Simulation summary

BaB6 [Pm-3m]; PBEsol (remark: without LO-TO splitting); highest-frequency Γ mode without LO–TO splitting: 1151 1/cm
Sb2Br3Cl3 [R3]; PBE+D3; minimum directional electron effective mass: 0.75 m_0; maximum directional electron effective mass: 0.87 m_0; conduction-band density of states effective mass: 3.27 m_0; energy of the next band above the CBM at the same k-point, relative to the CBM: 0.59 eV; smallest splitting between the lowest and next conduction bands near the conduction band minimum: 0.00 eV; smallest principal effective mass of holes: 0.61 m_0
KFeIrF7 [Imma]; r2SCAN; heat of formation: -2.3 eV/atom
CoF4N2O2 [Cm, no. 8]; r²SCAN+U+rVV10; largest atom-resolved magnetic moment: 3.06 μB; Js: 0.00 T; energy by which FM order is favored over the best competing order: -85 meV per magnetic atom
zinc-blende beryllium selenide, P = 10 GPa; PBEsol; cell volume per atom: 15 Å³ per atom
epsilon-silver vanadium oxide; r2SCAN; crystallographic density Dx: 4.86 g/cm³; E_hull (compound itself excluded from the hull): 4 meV atom⁻¹; cohesion energy: 5.39 eV/atom
BaO6TeTi [P312, no. 149]; HSE06; heat of formation: -2.3 eV/atom
thallium gold telluride (Tl6Au5Te6) [P2/m, no. 10]; the learned potential PET-MAD, at its own relaxed structure and not DFT's; V0 (MLIP-relaxed structure): 31.98 Å³ per atom; formation energy from a machine learning potential at its own optimized geometries: -0.269 eV/atom; ΔE_MLIP vs. competing phases (all phases MLIP-relaxed): 4 meV atom⁻¹
NaRaBaO [Cmm2]; r²SCAN+rVV10; crystallographic density Dx: 3.62 g/cm³; E_hull (compound itself excluded from the hull): 47 meV atom⁻¹; cohesion energy: 3.34 eV/atom; DOS(EF): 0.48 per eV per atom
Hf(CN2)2 [C2/m]; r2SCAN; crystallographic density Dx: 4.71 g/cm³; E_hull (compound itself excluded from the hull): 116 meV atom⁻¹; cohesion energy: 6.36 eV/atom
antifluorite dipotassium sulfide; PBE+D3(BJ); cell volume per atom: 33 Å³ per atom; vs experimental value: volume 33.65 Å³/atom (diffraction)
rubidium fluoride (RbF) [R3m, no. 160]; HSE06; theoretical Eg^dir: 7.75 eV; vs experimental value: RbF (Fm-3m): band gap 10.3 eV
URh2B2C [I4/mmm]; r2SCAN; crystallographic density Dx: 10.73 g/cm³; E_hull (compound itself excluded from the hull): -21 meV atom⁻¹; cohesion energy: 6.62 eV/atom; DOS(EF): 0.27 per eV per atom
ZrMoRu2As2 [Pmn21]; PBEsol (remark: the magnetic order is undecided); largest atom-resolved magnetic moment: 0.34 μB; Js: 0.06 T; magnitude of the spin polarization at the Fermi level: 30 %; energy by which FM order is favored over the best competing order: 3 meV per magnetic atom
iridium silicide (Ir3Si) [Pm-3m, no. 221], using the Ni3Si cell parameters; PBE; density of states N(E) averaged over approximately EF ± 0.2 eV: 0.695 states/eV per atom
Ag-Au compound AgAu [P4/nmm, no. 129], 2:2 superlattice; PBEsol; density of states N(E) averaged over approximately EF ± 0.4 eV: 0.252 states/eV per atom; orientationally averaged unscreened plasma frequency: 8.655 eV; intraband plasma frequency ωp (E ∥ ab): 8.843 eV; c-axis Drude plasma frequency: 8.267 eV; mean ρ0 × λ over crystal directions: 8.691 10⁻¹⁶ Ω m²; resistivity–mean free path product in the basal plane: 8.281 10⁻¹⁶ Ω m²; vs experimental value: Au0.5Ag0.5 (alloy, Fm-3m): plasma energy 9.02 eV (film, Drude term of a Drude plus two-critical-point model)